Calculated properties

orthorhombic Sr₃BiAs (strontium bismuth arsenide) (space group #59), temp. 300 K
functional: r2SCAN+rVV10
50% thermal conductivity accumulation frequency at 100 nm grain size: 67 cm^-1
90% thermal conductivity accumulation frequency at 100 nm grain size: 133 cm^-1

rhombohedral Tl₆WCl₁₂ (thallium tungsten chloride) (space group #148)
functional: r2SCAN+rVV10
W–Cl nearest-neighbor distance: 2.31 angstrom
Tl–Cl nearest-neighbor distance: 2.90 angstrom

tetragonal Cs₃ZnH₅ (cesium zinc hydride) (space group #140), substitutional strontium on the cesium site, Wyckoff site 8h, x = 0.18, y = 0.68, z = 0, in equilibrium with the competing phases the compound would decompose into
functional: r2SCAN with HSE06 band edges
charge-state +1 formation energy (EF at the VB maximum): -1.62 eV
charge-state 0 formation energy (EF at the VB maximum): 1.98 eV
charge-state -1 formation energy (EF at the VB maximum): 5.71 eV

monoclinic C₆H₇Br₂N (space group #14)
functional: r2SCAN+rVV10
average volume per atom: 11.9 Å^3/atom
experiment: volume 12.32 Å³/atom (133 K, diffraction)